First-principles data

BeGa2SiN4 in #82 by r²SCAN → enthalpy of formation -1.00 eV atom⁻¹
CaScS2 in R-3m by DFT-LDA → enthalpy of formation -2.23 eV atom⁻¹
C16H16N2OS in P-1 by r²SCAN+rVV10 → enthalpy of formation -0.10 eV atom⁻¹
MgCd3Rh4Ge2 in Cm by GGA-PBEsol → enthalpy of formation -0.33 eV atom⁻¹
Sc7Ru2Te2 in #44 by GGA-PBEsol → enthalpy of formation -0.69 eV atom⁻¹
Mn5SbAs4 in #71 by DFT-LDA (remark: doubtful: it includes the strain energy of another functional's geometry) → enthalpy of formation 0.08 eV atom⁻¹
Sc5Te3 in #193 by r²SCAN → enthalpy of formation -0.92 eV atom⁻¹
orthorhombic lanthanum iron oxide in #62 by GGA-PBE → enthalpy of formation -2.40 eV atom⁻¹; vs measured: formation enthalpy = -1351 kJ/mol (compiled experimental thermochemistry)
Co2PtCu8 in #12 by r²SCAN → enthalpy of formation 0.03 eV atom⁻¹
TlMnF6 in #2 by r²SCAN+U → enthalpy of formation -2.37 eV atom⁻¹
Zr8Te2S in #12 by r²SCAN → enthalpy of formation -0.72 eV atom⁻¹
SrRhZnGa in #160 by r²SCAN → enthalpy of formation -0.52 eV atom⁻¹
BaCa3Pd2O6 in #5 by GGA-PBEsol → enthalpy of formation -2.15 eV atom⁻¹
Ra2BrCl3 in #115 by r²SCAN+rVV10 → enthalpy of formation -2.83 eV atom⁻¹
Ba3Ta4TcO15 in #127 by r²SCAN → enthalpy of formation -3.09 eV atom⁻¹
CsRbPb2Bi2 in #44 by r²SCAN+rVV10 → enthalpy of formation -0.39 eV atom⁻¹